Simulation summary

Calculations on trigonal Hf2(CN2)N2 in P-3m1 with r2SCAN+rVV10 yield a bulk elastic modulus of 183 GPa.

With TASK, we obtain for monoclinic ordered InP0.5As0.5 in Cc a calculated widest band gap in the vicinity of the Fermi level of 1.106 eV and a calculated HOMO-LUMO gap of 1.106 eV.

With r2SCAN+rVV10, we obtain for VSe2 in R3m a shear elastic modulus of 25.4 GPa, a Young's modulus E of 63.7 GPa, a Poisson's ratio of 0.25, a density of 5.63 g cm⁻³, an inverse volume compressibility of 33.9 GPa and an AU of 3.8. In the lab, VSe2 (1T trigonal, P-3m1) shows a bulk modulus of 46.5 GPa (300 K, high-pressure powder x-ray diffraction).

Calculations on K3In3RhO8 in R-3m with DFT-r2SCAN yield a shortest Rh–O distance of 2.04 angstrom, a shortest In–O distance of 2.18 angstrom and a shortest K–O distance of 2.71 angstrom.

Calculations on triclinic C12H14Cl2N2OSZn in P-1 with r2SCAN+rVV10 yield a conduction-band effective mass at 3° from the a axis of 12 m₀, an electron mass 12° off the [011] direction of 17 m₀ and an electron mass 15° off the [01−1] direction of 23 m₀.

Calculations on Zr on Ba's site in tetragonal BaTiO3 in P4mm with DD-RSH-CAM (remark: further charges may be stable; By its imaginary polar vibration the perfect crystal would distort at 0 K, and these numbers are for the undistorted form) yield a ZPL energy for hole capture by the +1 charge state of 3.36 eV, a lattice reorganization energy λ (h⁺ capture, initial q = +1) of 1.20 eV, a mean phonon energy of the q → q + 1 hole-capture transition with q = +1 of 79 meV, an emission peak energy for radiative hole capture in charge state +1 of 2.16 eV and a photoluminescence linewidth at 300 K for recombination of a valence-band hole with the defect in charge state +1 of 0.76 eV.

Calculations on the 99Ru Mössbauer spectrum of Ti3VRu4 in Pmmm with DFT-r2SCAN yield a mean isomer shift δ with respect to metallic ruthenium of 0.04 mm/s.

Calculations on hexagonal Ti2Ge in P-62m with DFT-r2SCAN yield a bulk elastic modulus of 141 GPa.

Calculations on a neutral oxygen vacancy (VO) in cubic NaRa2O6At in Fm-3m (vs. pure elements, 30 atoms/cell) with DFT-r2SCAN yield an energy of formation of 2.04 eV.

With r2SCAN+U, we obtain for tetragonal Na2CaNpF8 in I-4m2 an on-site magnetic moment m_Np of 2.64 μB.

With DFT-r2SCAN, we obtain for monoclinic ScAuZn11 in C2/m an unscreened Drude ħω_p of 5.64 eV, a minimum unscreened ħω_p over polarizations of 5.03 eV, a lowest-energy plasmon of 12.30 eV, a negative of the ratio of the real to the imaginary part of the permittivity at 633 nm of 0.25, an αs (opaque sample) of 32 % and a daylight transmittance of a 10 nm film of 17 %.

With r2SCAN+rVV10, we obtain for MnP2S6 in C2 (at 600 K) a v_median of heat carriers along the axis of largest κ of 2.9 km/s and a median lifetime of phonons carrying heat along the best-conducting direction of 8.9 ps.